[GGA-PBEsol] Ta3W2Co (P4/mmm): lowest Γ-point phonon frequency excluding acoustic modes (imaginary reported as negative) = 68.63 cm⁻¹
[r²SCAN] Y2CoRhAl4 (Amm2): bare conduction-electron plasma energy E_p = 3.55 eV, smallest eigenvalue of the unscreened plasma frequency tensor = 3.11 eV, lowest plasmon energy = 15.04 eV, −Re(ε)/Im(ε) at a wavelength of 633 nm = 0.06, fraction of incident sunlight absorbed by an opaque specimen = 43 %, daylight transmittance of a 10 nm film = 27 %
[r2SCAN+U] cubic perovskite SrFeO3 (Pm-3m): magnetic moment at the Fe site = 3.50 Bohr magnetons, magnetic moment at the O site = 0.06 Bohr magnetons; vs experiment: ordered moment = 2.7 μB (cubic perovskite, for Fe, spiral order, near-stoichiometric oxygen), ordered moment = 0.3 μB (for O, approximate value, neutron diffraction)
[r2SCAN+D4] Ta3NbSe2 (P4mm): exfoliation energy = 25.9 meV/Å², exfoliation energy per unit area without the van der Waals term = 9.31 meV/Å²
[GGA-PBEsol] PbO2 (C2/m), uniaxial strain ∥ [010]: +1%: volume per atom = 15 Å^3/atom; vs experiment: unstrained PbO2 (P42/mnm): volume = 13.87 Å³/atom (diffraction)
[r²SCAN] LaAc(AsO4)2 (I-4m2): 5d-projected electron count per La site in the occupied bands = 1.0, barycentre of the filled part of the La 5d band referenced to the valence band edge E_v = -2.47 eV, 4f-projected electron count per La site in the occupied bands = 0.2, barycentre of the filled part of the La 4f band referenced to the valence band edge E_v = -1.50 eV, 6d-projected electron count per Ac site in the occupied bands = 1.0, barycentre of the filled part of the Ac 6d band referenced to the valence band edge E_v = -2.46 eV
[r2SCAN+rVV10] NbTe3 (P21/m): theoretical density = 7.22 g cm⁻³
[r2SCAN + spin-orbit coupling] SbS (P-3m1) (remark: The undoped crystal's own electrons and holes change the coefficient by 10 μV/K or more up to 10²⁰ per cm³ at 300 K, up to 10²⁰ at 600 K and up to 10²⁰ at 900 K, and the second set's often at heavier doping and lower temperature too. Those values, of which some even have their sign reversed, hang on the gap, and on giving electrons and holes the same relaxation time. r2SCAN usually makes a gap too narrow. HSE06 gives these bands a gap of 0.05 eV): intrinsic electrical conductivity divided by the relaxation time at room temperature = 5.8 ×10¹⁸ per Ω m s, intrinsic electrical conductivity divided by the relaxation time at 600 K = 8.8 ×10¹⁸ per Ω m s, intrinsic electrical conductivity divided by the relaxation time at 900 K = 11 ×10¹⁸ per Ω m s
[HSE06 on a learned potential's paths] Cd3BeS4 (I-42m), interstitial sulfur diffusion, path: the easiest: diffusion barrier = 0.44 eV
[r²SCAN] Cr2FeRhN (Pmm2): elastic stiffness C44 = 84.0 GPa, elastic stiffness C55 = 77.7 GPa, elastic stiffness C66 = 92.8 GPa
[r²SCAN] CrPt12Al3 (P4/mmm): formation enthalpy = -0.6 eV/atom
[r²SCAN] MnCo7 (Im-3m): volume per atom = 11 Å^3/atom